- La2Ni9Al16 in Immm, #71: r²SCAN La 5d orbital occupancy per atom 2.4, centroid of the occupied La 5d PDOS (EF = 0) -2.42 eV, La 4f orbital occupancy per atom 0.2, centroid of the occupied La 4f PDOS (EF = 0) -1.69 eV, Ni 3d orbital occupancy per atom 8.9, centroid of the occupied Ni 3d PDOS (EF = 0) -2.28 eV
- Cs4TlPb2BiO6 in P21, #4: Boltzmann equation in r²SCAN r2SCAN BTE coherent share of κ_lat at 300 K 25.61 %, ratio of maximum to minimum directional lattice thermal conductivity at 300 K from the Boltzmann transport equation with the r2SCAN functional 1.07, κ_lat along the lowest-conductivity axis (T = 300 K, BTE, r²SCAN) 0.72 W m-1 K-1, mean phonon Γ/ω at 300 K (r2SCAN BTE) 6.54 %, directionally averaged lattice contribution to the thermal conductivity at 300 K (DFT, r2SCAN) 0.74 W m-1 K-1
- ordered In0.2Al0.8N in R-3m, #166: PBEsol lowest zone-centre optic mode frequency (negative when imaginary) 118.1 cm-1, relative permittivity εr (electronic contribution, averaged over directions) 5.992, average κL at 300 K 17.22 W m-1 K-1, phonon thermal conductivity perpendicular to the c-axis at 300 K 20.30 W m-1 K-1, κL along the c axis at 300 K 11.08 W m-1 K-1, orientation-averaged phonon thermal conductivity at 300 K for isotopically pure material 17.24 W m-1 K-1; vs experiment: In0.2Al0.8N (alloy, P63mc): electronic permittivity 4.57 (film, in the basal plane, 300 K, spectroscopic ellipsometry)
- AgInGeSe4 in I-4, holes: r²SCAN+SOC thermoelectric power at 900 K and a carrier density of 1e+18 cm⁻³ 791 μV K⁻¹, thermoelectric power at 900 K and a carrier density of 1e+19 cm⁻³ 595 μV K⁻¹, thermoelectric power at 900 K and a carrier density of 1e+20 cm⁻³ 398 μV K⁻¹, thermoelectric power at 900 K and a carrier density of 1e+21 cm⁻³ 206 μV K⁻¹
- I4/mmm K2HgO2(001) on C2/m Sc2Si2O7(110): r²SCAN+rVV10 work of separation 0.56 J/m2, shortest interatomic distance across the interface 2.04 Å, interface dipole barrier -3.34 eV
- Y4NiPt3 in Pmm2: r²SCAN V/N 21.7 Å3/atom
- YIrP in P63/mmc, #194: r²SCAN free-carrier plasma frequency 5.60 eV, rms band velocity at the Fermi level 6.40 ×10⁵ m/s, interconnect figure of merit ρλ 10.7 ×10⁻¹⁶ Ω m², smallest principal plasma frequency 3.16 eV, largest principal value of ωp 6.48 eV, ρλ along the most favorable axis 8.22 ×10⁻¹⁶ Ω m²
- Fe7Al2 in P-3m1, #164: r²SCAN reflectance (λ = 450 nm) 49 %, reflectance (λ = 550 nm) 54 %, reflectance (λ = 633 nm) 57 %, reflectance (λ = 650 nm) 57 %